Compound  Symmetry  System  Theory  Remark  Result  observed
FrAsP2O8  P-3  -  r2SCAN + spin-orbit coupling  -  valence-band spin splitting 0.00 meV; linear spin-splitting coefficient for holes 0.00 eV Å; spin splitting ΔCB 0.00 meV; spin-splitting strength α in the conduction band 0.00 eV Å  -
TaNb2Si2C5  P3m1  -  DFT (PBEsol)  -  near-Fermi-level density of states (DOS, window half-width ≈ 0.2 eV) 0.336 states/eV per atom; GH 83.16 GPa; VRH Young's modulus 220.4 GPa; elastic tensor component C11 356.7 GPa; elastic tensor component C12 115.7 GPa; elastic tensor component C13 135.4 GPa  -
La4Ga2O9  P21/c  -  DFT (r2SCAN)  -  vibrational Helmholtz energy A_vib at 50 K 55 meV atom⁻¹; vibrational Helmholtz energy A_vib at 100 K 53 meV atom⁻¹; vibrational Helmholtz energy A_vib at 200 K 41 meV atom⁻¹; vibrational Helmholtz energy A_vib at 298 K 20 meV atom⁻¹; vibrational Helmholtz energy A_vib at 600 K -81 meV atom⁻¹; vibrational Helmholtz energy A_vib at 1000 K -272 meV atom⁻¹  -
delafossite CuFeO2  -  -  r2SCANh  -  electronic band gap (r2SCANh hybrid meta-GGA) 1.32 eV; minimum direct gap minus fundamental gap from r2SCANh 0.15 eV  band gap 1.15 eV (optical)
Rb2PtS2  Immm  -  r2SCAN+rVV10  -  rms atomic displacement of rubidium per Cartesian direction at 298 K 0.129 Å; rms atomic displacement of platinum per Cartesian direction at 298 K 0.090 Å; rms atomic displacement of sulfur per Cartesian direction at 298 K 0.106 Å  -
MnRh5B2  Immm  -  DFT (r2SCAN)  -  Mn 3d orbital occupancy per atom 5.4; occupied Mn 3d band center relative to the Fermi level -2.96 eV; Rh 4d orbital occupancy per atom 8.2; occupied Rh 4d band center relative to the Fermi level -3.05 eV; B 2p orbital occupancy per atom 2.3; occupied B 2p band center relative to the Fermi level -4.78 eV  -
KGaSnSeS3  P1  -  HSEsol  -  conduction-band effective mass 0.40 mₑ  -
ScNi on ZnSe (001)  -  -  DFT (r2SCAN)  -  interface energy per unit area -0.80 J/m^2  -
InGaZnO4  P2/m  nitrogen-on-oxygen substitution neighboring a vacancy on the oxygen sublattice, ordered alloy structure  hybrid DFT (HSE06)  the host may rearrange around N_O–v_O(+4); N_O–v_O(+4) may not be converged; the host may rearrange around N_O(+2)  complex binding energy (positive if bound) for N(O) (q = +2) + V(O) (q = +2) -> (N(O)–V(O)) (q = +4) -0.29 eV  -
CaCo2Ga2B  P4/mmm  -  DFT (r2SCAN)  -  absorption cross section per unit volume of a small sphere in water from 400 to 700 nm 15 μm²/μm³; absorption cross section per unit volume of a small sphere in water from 700 to 1350 nm 8.0 μm²/μm³  -
Ac3O4I  P4/mmm  -  DFT (r2SCAN)  -  ΔE_hull 0.0 meV atom⁻¹; cohesive energy (E_coh) 6.31 eV per atom; mass density 7.79 g/cm3; formation energy with SOC -3.404 eV per atom  -
Nb2GaC MAX phase  -  -  DFT (r2SCAN)  -  niobium electric field gradient (Vzz) 3.17 ×10²¹ V/m²; Nb-site field-gradient asymmetry parameter 0.00; unsigned quadrupole coupling constant (QCC) of Nb 24.5 MHz; highest Nb NQR frequency 4.09 MHz; gallium electric field gradient (Vzz) -13.6 ×10²¹ V/m²; Ga-site field-gradient asymmetry parameter 0.00  -